Poisson's ratio: theory against experiment

AlSb (F-43m): calculated: PET-OMAD-S+D3(BJ) (machine-learned potential) 0.273; DFT (r2SCAN) 0.257; vdW-DF-cx 0.271; DFT (LDA) 0.27; DFT (PBEsol) 0.272; hybrid DFT (HSE06) 0.254; rev-vdW-DF2 0.254; PET-MAD-S 1.6 (machine-learned potential) 0.28 | measured: 0.33 (zincblende)
rock-salt KBr (Fm-3m): calculated: PBE0 0.265; DFT (PBEsol) 0.276; hybrid DFT (HSE06) 0.265; vdW-DF-cx 0.265; DFT (PBE) 0.265; DFT (LDA) 0.295; AM05 0.258; DFT (r2SCAN) 0.271 | measured: 0.276 (rock salt, single crystal, 300 K, Hill average of single-crystal constants, ultrasonic pulse)
B2 TlCl: calculated: vdW-DF2 0.344; r2SCANh 0.323; DFT (LDA) 0.331; DFT (PBEsol) 0.328; vdW-DF-cx 0.309; PBE0 0.333; DFT (PBE) 0.341; hybrid DFT (HSE06) 0.336 | measured: 0.33
calomel (HgCl): calculated: rev-vdW-DF2 0.343; DFT (LDA) 0.373 | measured: 0.351 (tetragonal, single crystal, 298 K, isotropic Hill average from single-crystal elastic constants, Brillouin scattering); 0.352 (tetragonal, 298 K, Hill average of single-crystal constants, pulse ultrasonic elastic constants)
cubic AlAs: calculated: PBE0 0.254; DFT (r2SCAN) 0.253; DFT (PBEsol) 0.269; DFT (LDA) 0.27; revTPSS 0.257; SCAN 0.252; DFT (PBE) 0.252; hybrid DFT (HSE06) 0.253 | measured: 0.3 (zincblende); 0.27
Mg10Si3O14(OH)4 (Pnnm): calculated: DFT (r2SCAN) 0.23 | measured: 0.24 (superhydrous B, Hill average of single-crystal elastic constants)
fluorite CaF2: calculated: HSEsol 0.287; BEEF-vdW 0.281; BLYP 0.29; rev-vdW-DF2 0.289; DFT (PBE) 0.29; B3LYP 0.286; DFT (PBEsol) 0.292; DFT (LDA) 0.298 | measured: 0.28 (fluorite); 0.29 (fluorite, isotropic polycrystal average); 0.284 (fluorite, 298 K, Hill average of single-crystal constants, pulse ultrasonic); 0.283 (fluorite, 298 K, Hill average of single-crystal constants, pulse ultrasonic)
hemimorphite (Zn4Si2O7(OH)2·H2O): calculated: revPBE 0.346; BEEF-vdW 0.349; RPBE 0.342; vdW-DF2 0.356; hybrid DFT (HSE06) 0.357; BLYP 0.348; MS2 0.366; B3LYP 0.349 | measured: 0.345 (single crystal, Brillouin scattering)
cubic perovskite KNiF3 (Pm-3m): calculated: DFT (PBE) 0.282; SevenNet-0 (machine-learned potential) 0.295 | measured: 0.273 (cubic perovskite, 298 K, Hill average of measured single-crystal elastic constants, ultrasonic pulse)
t-ZrO2: calculated: vdW-DF-cx 0.318; DFT (LDA) 0.318; DFT (r2SCAN) 0.331; PET-MAD-S 1.6 (machine-learned potential) 0.331; DFT (PBE) 0.361; DFT (PBEsol) 0.322; PET-OMAD-S+D3(BJ) (machine-learned potential) 0.294; SevenNet-l3i5+D3(BJ) (machine-learned potential) 0.339 | measured: 0.32 (tetragonal, ceramic); 0.31 (298 K, partially stabilised with 3 mol% Y2O3)
LiI (Fm-3m): calculated: HSEsol 0.227; DFT (PBE) 0.24; hybrid DFT (HSE06) 0.234; DFT (PBEsol) 0.228; DFT (r2SCAN) 0.229; r2SCAN+D3 0.222; PBE0 0.234; BEEF-vdW 0.242 | measured: 0.264 (single crystal, 300 K); 0.262 (NaCl structure, polycrystal, 298 K, Voigt-Reuss-Hill average of single-crystal constants, from single-crystal elastic constants); 0.261 (rock salt, single crystal, 295 K, Hill average of single-crystal constants, ultrasonic pulse)
zinc-blende GaSb (F-43m): calculated: r2SCAN+D3(BJ) 0.252; optB88-vdW 0.239; DFT (PBE) 0.238; hybrid DFT (HSE06) 0.225; DFT (r2SCAN) 0.245; PBE0 0.228; DFT (PBEsol) 0.251; BEEF-vdW 0.224 | measured: 0.248 (isotropic average of measured elastic constants); 0.3 (sphalerite)
rock-salt MnO: calculated: r2SCAN+U 0.31 | measured: 0.302 (rock salt, 280 K, Hill average of single-crystal constants, pulse ultrasonics); 0.299 (rock salt, 296 K, Hill average of single-crystal constants, pulse ultrasonics)
D023 ZrAl3: calculated: PET-OMat-S (machine-learned potential) 0.198; DFT (r2SCAN) 0.18; DFT (PBE) 0.179 | measured: 0.19 (single crystal)
Fe2AlB2 MAB phase: calculated: DFT (r2SCAN) 0.22 | measured: 0.23 (polycrystal, 298 K, resonance)